Computed values

Sr2HfPtO6 [C2/m] by hybrid DFT (HSE06) → formation energy per atom -2.59 eV atom⁻¹
BaMgSi<sub>3</sub> (barium magnesium silicide) [I-4m2] by DFT (r2SCAN) → formation energy per atom -0.17 eV atom⁻¹
intermetallic La<sub>3</sub>Ga [P4/mmm] by DFT (PBEsol) → formation energy per atom -0.27 eV atom⁻¹
intermetallic La<sub>7</sub>Y<sub>2</sub> [P-62m] by DFT (r2SCAN) → formation energy per atom 0.04 eV atom⁻¹
(Sb<sub>x</sub>Bi<sub>1−x</sub>)<sub>2</sub>Se<sub>3</sub> (x = 0.125) [Pnma], chemically disordered alloy by r2SCAN+rVV10 → formation energy per atom -0.41 eV atom⁻¹
ZnS2O6F2 [P-3] by DFT (r2SCAN) → formation energy per atom -1.65 eV atom⁻¹
K<sub>5</sub>Sr<sub>2</sub>O<sub>2</sub> (potassium strontium oxide) [Cmcm] by DFT (r2SCAN) → formation energy per atom -1.27 eV atom⁻¹
Pb3O4 [P42/mbc] by DFT (PBE) → formation energy per atom -1.01 eV atom⁻¹ [experiment: formation enthalpy -733.5 kJ/mol, or -1.086 eV/atom (298 K)]
KSb (potassium antimonide) [P2<sub>1</sub>/c] by PBE+D3 → formation energy per atom -0.43 eV atom⁻¹ [experiment: formation enthalpy -83 kJ/mol, or -0.43 eV/atom (298 K, thermochemical tables)]
orthorhombic calcium zirconate by HSE06+D3 → formation energy per atom -3.52 eV atom⁻¹ [experiment: formation enthalpy -1766.9 kJ/mol (perovskite, 298.15 K)]
Lu<sub>8</sub>Si<sub>5</sub>C [I-4] by DFT (PBEsol) → formation energy per atom -0.60 eV atom⁻¹
CdHfSb [P4/nmm] by PET-OMat-S (machine-learned potential) → formation energy per atom -0.27 eV atom⁻¹
intermetallic HfNiAl [P-62m] by DFT (r2SCAN) → formation energy per atom -0.67 eV atom⁻¹
spinel MgRh<sub>2</sub>O<sub>4</sub> [Fd-3m] by DFT (r2SCAN) → formation energy per atom -1.51 eV atom⁻¹
La<sub>4</sub>B<sub>2</sub>N<sub>5</sub> [C2/m] by DFT (r2SCAN) → formation energy per atom -1.53 eV atom⁻¹
intermetallic SrSnBi<sub>4</sub> [C2/m] by r2SCAN+rVV10 → formation energy per atom -0.24 eV atom⁻¹